Computed values

r²SCAN gives Fe₂NiN [C222₁] a cell volume per atom of 10.3 A^3/atom.
PBEsol predicts that TaW₄Ge₃Si₇ [Cm] has a cell volume per atom of 14.0 A^3/atom.
SCAN predicts that HgTe [F-43m] (at 8 GPa) has a cell volume per atom of 29.8 A^3/atom. Experiment gives HgTe (F-43m) at ambient pressure a volume of 34.01 Å³/atom (diffraction).
r²SCAN gives TlBeF3 [Cmc21] a cell volume per atom of 15.5 A^3/atom.
PBE gives LaCoIn₅ [P4/mmm] a cell volume per atom of 24.0 A^3/atom.
r2SCAN+rVV10 predicts that Ba₃Br₄Cl₄ [C2/m] has a cell volume per atom of 32.8 A^3/atom.
r²SCAN predicts that Li₂AuSb [F-43m] has a cell volume per atom of 17.6 A^3/atom. Measurements on it find a volume of 16.71 Å³/atom (diffraction).
r²SCAN predicts that LiPtBi [F-43m] has a cell volume per atom of 21.1 A^3/atom.
PET-OMAD-S (machine-learned potential) gives antiperovskite Ca₃NSb a cell volume per atom of 22.1 A^3/atom. Experimentally, it has a volume of 22.87 Å³/atom (diffraction).
r²SCAN gives ordered AlAs₀.₅P₀.₅ [P-4m2] a cell volume per atom of 21.7 A^3/atom.
optB88-vdW gives bcc elemental lithium a cell volume per atom of 19.9 A^3/atom. Experiment gives it a volume of 21.05 Å³/atom (20 K, diffraction).
PBEsol gives InAl₃Ga₂N₆ [Cm] a cell volume per atom of 11.5 A^3/atom.
r²SCAN predicts that LaCu₂Ge₂ [I4/mmm] has a cell volume per atom of 18.1 A^3/atom.
r²SCAN gives Lu₂BiO₂ [I4/mmm] a cell volume per atom of 19.0 A^3/atom.
r2SCAN+rVV10 predicts that RbCl3 [P63/mmc] has a cell volume per atom of 28.0 A^3/atom.
optB88-vdW gives GaBP₂ [P-4m2] a cell volume per atom of 15.9 A^3/atom.